Computed values

[r²SCAN+rVV10] WZ InP: pressure coefficient of the highest-frequency mode = 6.4 cm-1/GPa, Grüneisen parameter of the highest-frequency mode = 1.33, minimum of −∂ln ω_i/∂ln V over modes with ω_i ≥ 50 cm-1 = -1.9, bulk modulus of elasticity = 70 GPa; vs observed: InP (F-43m): bulk modulus 71 GPa (from measured elastic constants)
[r2SCAN] BaPd (Cmcm): mean on-site interatomic force constant (IFC) for Ba = 48 N/m, mean on-site interatomic force constant (IFC) for Pd = 36 N/m
[PBEsol] Ba2O2RuSe2 (0 1 0) (C2/m, No. 12), film thickness 10.0 Å: calculated VBM–CBM gap = 0.00 eV
[r2SCAN] CsInO7P2 (P21/c, No. 14): ⟨q_Bader⟩(Cs) = 0.91 e, ⟨q_Bader⟩(In) = 2.17 e, ⟨q_Bader⟩(P) = 3.88 e, ⟨q_Bader⟩(O) = -1.55 e
[r2SCAN] ordered Mg2.5Zn0.5Au2 (P4/mmm, No. 123): product of resistivity and electron mean free path along the least favourable axis = 11.1 ×10⁻¹⁶ Ω m²
[r²SCAN+rVV10] C2H3ClCu2N4S (C2/c, No. 15): cell volume per atom = 12.7 Å³ per atom; vs observed: volume 13.33 Å³/atom (296 K, diffraction)
[r²SCAN+U+rVV10] Br6CsHgV (C2, No. 5): energy above the convex hull = 75 meV/atom, ρ = 4.30 g/cm3, formation energy per atom including spin-orbit coupling = -1.062 eV atom⁻¹
[r²SCAN and r²SCAN+rVV10] As2Ba4S (I-42d, No. 122): ε_inf = 7.48, ε_0 − ε_∞ = 14.9, index of refraction = 2.73, birefringence = 0.061, electronic zero-frequency reflectivity R(0) = 0.216, optical polarizability = 38.6 Å³ per formula unit
[HSE06] B5Be6CsNa2O15 (C2, No. 5): calculated VBM–CBM gap = 6.19 eV
[r2SCAN] K2EuNb5O15 (Pbam): m_e* = 27.00 mₑ
[r²SCAN+rVV10 with HSE06 band edges] rhombohedral NaHoS2(10-14)/orthorhombic Ag2BaSnSe4(100) interface, fit 2 (remark: 4f levels left out): VBO (NaHoS2 − Ag2BaSnSe4) = -1.39 eV, CBO (NaHoS2 − Ag2BaSnSe4) = 0.845 eV
[HSE06] scheelite-type GeHfO4, nitrogen incorporated on the oxygen sublattice (N_O) (remark: further charges may be stable): (3+/2+) triple donor level above the valence band = 1.03 eV, (3+/2+) triple donor level below the conduction band = 5.21 eV, (2+/1+) double donor level above the valence band = 1.50 eV, (2+/1+) double donor level below the conduction band = 4.74 eV, (1+/0) donor level above the valence band = 1.78 eV, (1+/0) donor level below the conduction band = 4.47 eV
[r²SCAN+rVV10] ordered Hf0.5Zr0.5S3 (Pm, No. 6): elastic modulus c11 = 115 GPa, elastic modulus c12 = 24.7 GPa, elastic modulus c13 = 11.9 GPa, elastic modulus c22 = 163 GPa, elastic modulus c23 = 19.1 GPa, elastic modulus c33 = 53.2 GPa
[r2SCAN] H6O6Rb2Sn (R-3, No. 148): bulk elastic modulus = 32 GPa
[LDA] ClF2Li (P63/mmc, No. 194): frequency of the lowest Γ-point optical mode (negative values denote imaginary frequencies) = -67.00 cm⁻¹
[LDA] Cd2Na2SnTe4 (C2/m, No. 12): m_e* = 0.24 mₑ
[r2SCAN] Ag3O8PdSc3 (C2/m, No. 12): elastic modulus c46 = -0.5 GPa
[r²SCAN+U] CoF6Ge2 (C2/c, No. 15): total magnetic moment per atom = 0.33 Bohr magnetons per atom
[HSE06] Bi2Se6Tl2U (C2/m, No. 12): calculated E_g^dir = 1.97 eV
[r²SCAN+rVV10] RbLiHgSe2 (I-4m2): quadrupole asymmetry parameter for rubidium = 0.00, principal EFG component V_zz at the Li site = -0.039 ×10²¹ V/m², quadrupole asymmetry parameter for lithium = 0.00
[SevenNet-0 (machine-learned potential)] AgCa2In (Fm-3m, No. 225): frequency of the lowest Γ-point optical mode (negative values denote imaginary frequencies) = 52.34 cm⁻¹
[r2SCAN] Ge2LaRuSi (I4mm, No. 107): 5d orbital population per La atom (occupied states) = 2.2, occupied La 5d band centre relative to E_F = -2.89 eV, 4f orbital population per La atom (occupied states) = 0.2, occupied La 4f band centre relative to E_F = -1.76 eV, 4d orbital population per Ru atom (occupied states) = 7.5, occupied Ru 4d band centre relative to E_F = -2.46 eV
[r²SCAN with HSE06 band edges] SrGa2Si2O8 (C2/c), Al on Si's site, site 8f at 0.14 0.42 0.9: (1+/0) donor level above the valence band = 0.28 eV, (1+/0) donor level below the conduction band = 5.58 eV, (0/1−) acceptor level above the valence band = 1.24 eV, (0/1−) acceptor level below the conduction band = 4.62 eV
[r2SCAN] As2O8SrZn2 (P21/c, No. 14): electron DOS effective mass = 0.43 mₑ, effective conduction band density of states (300 K) = 7.2e+18 cm^-3, energy difference between the first and second conduction bands = 1.59 eV, hole effective mass m_h* = 15 mₑ, m_dh* = 15 mₑ, N_V (300 K) = 1.5e+21 cm^-3
[r²SCAN+SOC] Zn(HSeO3)2·2H2O (P21/c, No. 14), free carriers (electrons): 300 K Seebeck coefficient when doped to 1e+18 carriers per cubic centimeter = -621 μV K⁻¹, 300 K Seebeck coefficient when doped to 1e+19 carriers per cubic centimeter = -424 μV K⁻¹, 300 K Seebeck coefficient when doped to 1e+20 carriers per cubic centimeter = -233 μV K⁻¹, 300 K Seebeck coefficient when doped to 1e+21 carriers per cubic centimeter = -90 μV K⁻¹
[HSE06+SOC] SrSe2 (I4/mcm): relaxation-time-normalized electrical conductivity of the undoped crystal at 900 K = 0.0013 ×10¹⁸ per Ω m s
[HSE06] Al4CaO8Sr (Imm2, No. 44): calculated E_g^dir = 6.34 eV
[r²SCAN+rVV10] In4Sb3P (P-43m): heat of formation = -0.20 eV atom⁻¹
[r2SCAN] Cu2ErSi2 (0 0 1) (I4/mmm, No. 139), terminated by Er over Si and, on the other side, terminated by Si over 2 Cu: surface energy averaged over both terminations = 2.05 J m⁻², azimuthally averaged mean surface stress (tensile > 0) = -0.7 N/m
[r2SCAN] As5Cs2Ga3O18 (C2/c, No. 15): calculated VBM–CBM gap = 3.52 eV
[r2SCAN] CoCuNaSe2 (P3m1, No. 156): total magnetic moment per atom = 0.00 Bohr magnetons per atom
[r2SCAN] YFeAl (Imma): cell volume per atom = 18.7 Å³ per atom